r²SCAN gives BaSrAg2S2Se (Cm) a one-third of the trace of the high-frequency dielectric tensor of 6.109 and a n_avg (long-wavelength limit, mean over directions) of 2.472.
r²SCAN predicts that orthorhombic PtCu₂Si (Immm, No. 71) has a lightness in the CIE L*a*b* color space of 80, an a* of 1, a CIELAB b* of 2 and a chroma in the CIE L*a*b* colour space of 2.
LDA gives CoCu5 (P4/mmm) a density of states within about 0.2 eV of the Fermi energy of 0.651 states/eV per atom, a spin polarization around the Fermi energy of -51.59 % and a maximum site-projected spin moment of 1.541 μ_B.
HSE06 + SOC predicts that holes in monoclinic ZnCa₂PN (P2₁/m, No. 11) has an absolute Seebeck coefficient S(T = 900 K) at doping level N = 1e+18 cm⁻³ of 595 uV/K, an absolute Seebeck coefficient S(T = 900 K) at doping level N = 1e+19 cm⁻³ of 398 uV/K, an absolute Seebeck coefficient S(T = 900 K) at doping level N = 1e+20 cm⁻³ of 211 uV/K and an absolute Seebeck coefficient S(T = 900 K) at doping level N = 1e+21 cm⁻³ of 62 uV/K.
HSE06 predicts that rhombohedral molybdenum triboride (MoB₃) (R-3m, No. 166) has an enthalpy of formation of -0.34 eV per atom.
HSE06 predicts that the Si_Sb defect in cubic DyBa₂SbO₆ (Fm-3m, No. 225) (remark: 4f levels left out) has an acceptor ionization energy (-/0) of 1.15 eV and a (-/0) charge transition level below the CBM of 4.49 eV.
SevenNet-0 (machine-learned potential) predicts that beta-TaNO (P2₁/c, No. 14) has a volume of 10.9 Å3/atom. Measurements on TaNO (P21/c) find a volume of 10.66 Å³/atom (diffraction).
r²SCAN gives trigonal FeRbIO₆ (P312, No. 149) an energy of cohesion of 3.64 eV per atom, a mass density of 4.28 g/cc and a DFT+SOC formation energy of -0.995 eV per atom.
r2SCAN with HSE06 band edges gives the Hᵢ defect in ilmenite-type calcium tin oxide (Δμ at the growth limit of lowest defect ΔH_f) (remark: further charges may be stable) an E_f(q = +1, E_F = E_VBM) of -2.17 eV and an E_f(q = -1, E_F = E_VBM) of 6.88 eV.
r2SCAN with HSE06 band edges gives the N_Al defect in orthorhombic ordered Ga₀.₂₅Al₀.₇₅N (Pmn2₁, No. 31) (2a position with (x, y, z) = (0, 0.83, 0.5)) a (4-/3-) charge transition level above the VBM of 4.89 eV and a (4-/3-) charge transition level below the CBM of 0.07 eV.
r²SCAN predicts that tetragonal Ga₃Co₄Ta (I4/mmm, No. 139) (remark: metallic, and in good metals electrons carry most of the heat) has a bulk-to-shear modulus ratio of 2.03, a longitudinal speed of sound of 5.58 km s⁻¹, a shear-wave speed c_s of 3.04 km s⁻¹, an average sound velocity of 3.39 km s⁻¹, a Debye characteristic temperature of 438 K and a minimum lattice thermal conductivity of 1.2 W m⁻¹ K⁻¹.
r2SCAN with HSE06 band edges predicts that the Mo/InGaP₂(001) contact (remark: this method failed a lab check: a barrier's change between two contacts on one III–V crystal; this method failed a lab check: a barrier's change between two nitrides or other such compounds on Si or Ge) has a Schottky barrier height for electrons of 0.989 eV and a Schottky barrier height for holes of 0.744 eV.
r²SCAN predicts that a random alloy of Y0.75Lu1.25O3 (Ia-3) has an enthalpy of formation of -3.86 eV per atom.
r²SCAN predicts that orthorhombic Ga₄Zn₅Mg₂ (Immm, No. 71) has a reflectance at 450 nm of 78 %, a reflectance at 550 nm of 76 %, a reflectance at 633 nm of 76 % and a reflectance at 650 nm of 75 %.
r²SCAN predicts that orthorhombic PtCa₄Ge₃ (Pmm2, No. 25) has a Ca 3d PDOS at E_F (states/eV/Ca atom) of 0.42, a Pt 5d PDOS at E_F (states/eV/Pt atom) of 0.27, a Ge 4s PDOS at E_F (states/eV/Ge atom) of 0.036 and a Ge 4p PDOS at E_F (states/eV/Ge atom) of 0.42.
r²SCAN gives LaPt4Cu (P-6m2) a density of electronic states at ε_F of 0.83 per eV per atom.
r2SCAN+D3(BJ) predicts that monoclinic SnTi₄S₁₀ (C2/m, No. 12) (at the lattice parameters of Hf₄SnS₁₀) has an average electron effective mass of 0.89 mₑ.
HSE06 gives cubic PuAcCs₂O₆ (Fm-3m, No. 225) a theoretical smallest direct gap of 3.05 eV.
PBEsol gives Mg3N (R-3c) an elastic shear modulus of 19 GPa and a tensile modulus of 50 GPa.
r²SCAN predicts that tetragonal SnNbZr₂ (P4/mmm, No. 123) has an electron occupation of the 4d subshell per zirconium atom of 3.1, an occupied Zr 4d band center relative to the Fermi level of -1.51 eV, an electron occupation of the 4d subshell per niobium atom of 4.3, an occupied Nb 4d band center relative to the Fermi level of -1.17 eV, an electron occupation of the 5s subshell per tin atom of 1.3 and an occupied Sn 5s band center relative to the Fermi level of -7.93 eV.
r²SCAN gives monoclinic Ni₃PtFe₃Mn (Cm, No. 8) (remark: not the ground state) a net magnetic moment μ of 1.91 Bohr magnetons per atom.
r2SCAN + SOC gives AgBiIn4S8 (R3m) (remark: The undoped crystal's own electrons and holes change the coefficient by 10 μV/K or more up to 10¹⁸ per cm³ at 300 K, up to 10¹⁹ at 600 K and up to 10²⁰ at 900 K, and the second set's often at heavier doping and lower temperature too. Those values, of which some even have their sign reversed, hang on the gap, and on giving electrons and holes the same relaxation time. r2SCAN usually makes a gap too narrow. HSE06 gives these bands a gap of 0.66 eV) an intrinsic S at T = 300 K (DOS scattering model) of -518 uV/K, an intrinsic S at T = 600 K (DOS scattering model) of -261 uV/K and an intrinsic S at T = 900 K (DOS scattering model) of -184 uV/K.
r2SCAN+rVV10 gives triclinic PuCaLi₂Cl₈ (P-1, No. 2) a VB effective density of states at 300 K of 2.5e+20 cm^-3, a splitting between the top valence band and the next same-spin band of 0.09 eV and a depth of the opposite-spin valence-band top below the VBM of 0.29 eV.
r²SCAN predicts that tetragonal ZnIr₈ (I4/mmm, No. 139) has a volume of 14.2 Å3/atom.
HSE06+D3 gives IBr3 (P-1) (at 3 GPa) a theoretical E_g^dir of 1.880 eV and a hole eff. mass (directional harmonic avg.) of 1.589 mₑ.
r²SCAN predicts that orthorhombic Hf₃MgN (Cmcm, No. 63) has an elastic shear modulus of 78.3 GPa, a tensile modulus of 194 GPa, a Poisson's ratio (μ) of 0.24, a mass density of 10.7 g/cc, a K of 121 GPa and a universal anisotropy of 0.16.
HSE06 gives rhombohedral CeAg₂CsCl₆ (R-3, No. 148) a theoretical E_g of 4.52 eV.
r2SCAN shifted to the HSE06 gap predicts that monoclinic UCsBS₄ (P2₁/m, No. 11) has a n(589 nm) nearly ⊥ ab of 2.29, a refractive index along the b axis at 589 nm of 2.61 and a 589 nm refractive index along an indicatrix axis inclined at 5° to a of 2.63.
r²SCAN predicts that the (111) surface plane of cubic Pt₅Pa (F-43m, No. 216) (3 Pt termination above Pt and, on the other side, Pa termination above Pt) has an avg. surface energy γ_s of 1.84 J m-2 and an average isotropic surface stress (positive = tensile) of 1.9 N/m.
r2SCAN+rVV10 gives the (101) surface plane of orthorhombic BiSnPd₂ (Pmmn, No. 59) a surface formation energy of 1.05 J m-2.
r²SCAN predicts that rhombohedral Ga₅Ba₆N (R-3c, No. 167) has a Ga–Ga nearest-neighbor distance of 2.68 Å and a first-neighbor distance r(Ba–N) of 2.73 Å.
rSCAN gives TiRuW2N4 (Pmm2) (remark: doubtful: it includes the strain energy of another functional's geometry) an enthalpy of formation of -0.53 eV per atom.